DFT results

CaMgZnAs2 (space group P3m1), (11-20) face / r2SCAN+rVV10 / surface energy σ: 0.95 J/m^2
CuAgGa4 (space group P4/mmm) / DFT-r2SCAN / per-atom electron population of the occupied Cu(3d) states: 9.6 / E_F-referenced center of mass of the occupied Cu 3d partial DOS: -4.04 eV / per-atom electron population of the occupied Ag(4d) states: 9.6 / E_F-referenced center of mass of the occupied Ag 4d partial DOS: -5.75 eV / per-atom electron population of the occupied Ga(4s) states: 1.2 / E_F-referenced center of mass of the occupied Ga 4s partial DOS: -6.28 eV
LuWO4 (space group Cmmm) / DFT-r2SCAN / minimum optical phonon frequency ω_min at the Γ point (imaginary modes negative): 52.96 cm^-1
B19 TiAu martensite, under uniaxial strain of -1.5% in the [010] direction / DFT-PBEsol / atomic volume: 16.2 Å^3/atom; vs measured: unstrained TiAu (Pm-3m): volume 17.23 Å³/atom (diffraction)
Sr3Mg4Au4 (space group Immm) / DFT-r2SCAN / resistivity × MFP, worst axis: 28.9 ×10⁻¹⁶ Ω m²
Eu2NH (space group R-3m), Mössbauer hyperfine parameters of 151Eu / DFT-r2SCAN / isomer shift (IS) at the Eu site relative to EuF3: -6.2 mm/s / Eu quadrupole coupling constant: 4.12 mm/s / EFG V_zz (Eu): 3.28 ×10²¹ V/m² / Eu-site field-gradient asymmetry parameter: 0.00
Ag2CdSnS4 (space group Pc) / r2SCAN+rVV10 / elastic stiffness C11: 92.2 GPa / elastic stiffness C12: 48.8 GPa / elastic stiffness C13: 46.4 GPa / elastic stiffness C22: 75.6 GPa / elastic stiffness C23: 51.1 GPa / elastic stiffness C33: 73.8 GPa
C7H9BrClNO4 (space group P-1) / r2SCAN+rVV10 / distance to the convex hull: 539 meV/atom / cohesive energy E_c: 4.24 eV/atom / density: 1.96 g/cm3
Cu3SnS4 (space group Pmn21) / r2SCAN+rVV10 / atomic volume: 18.9 Å^3/atom
strontium yttrate (space group Fd-3m), point defect N_O / r2SCAN with HSE06 band edges / trap level E_t − E_v (+/2+): 1.01 eV / trap depth E_c − E_t (+/2+): 4.26 eV / trap level E_t − E_v (0/+): 1.42 eV / donor ionization energy (0/+): 3.86 eV
tokyoite (Ba2MnV2O8(OH)) / r2SCAN+U / closest O–H contact distance: 1.00 Å / closest V–O contact distance: 1.67 Å / closest Mn–O contact distance: 1.93 Å / closest Ba–O contact distance: 2.68 Å
SrHo2S4 (space group Pnma), (100) face, Sr termination above S, from the bulk band edges / DFT-r2SCAN (remark: 4f levels left out) / valence band maximum below the vacuum level: 4.87 eV
Tl2Hg2PtBr8 (space group C2/m) / r2SCAN+rVV10 / per-atom electron population of the occupied Tl(6s) states: 2.0 / centroid of the occupied Tl 6s PDOS (E_VBM = 0): -3.86 eV / per-atom electron population of the occupied Tl(6p) states: 0.8 / per-atom electron population of the occupied Hg(5d) states: 9.9 / centroid of the occupied Hg 5d PDOS (E_VBM = 0): -6.58 eV / per-atom electron population of the occupied Pt(5d) states: 8.8
Sr8Rh3RuO16 (space group I-4) / DFT-r2SCAN / magnetic polarization J: 0.15 T / spin polarisation at the Fermi level: -56 %
La2Cu2O5 (space group P42/m) / DFT-r2SCAN / B/G ratio: 2.62 / longitudinal elastic wave velocity (v_l): 5.66 km s⁻¹ / transverse sound velocity: 2.85 km s⁻¹ / average speed of sound: 3.19 km s⁻¹ / Θ_D: 398 K / minimum phonon thermal conductivity: 1.1 W/m-K
Se2S (space group C2) / rev-vdW-DF2 (remark: doubtful: it relaxed to a cell whose proportions differ from the given one's by over 8%) / atomic volume: 24.5 Å^3/atom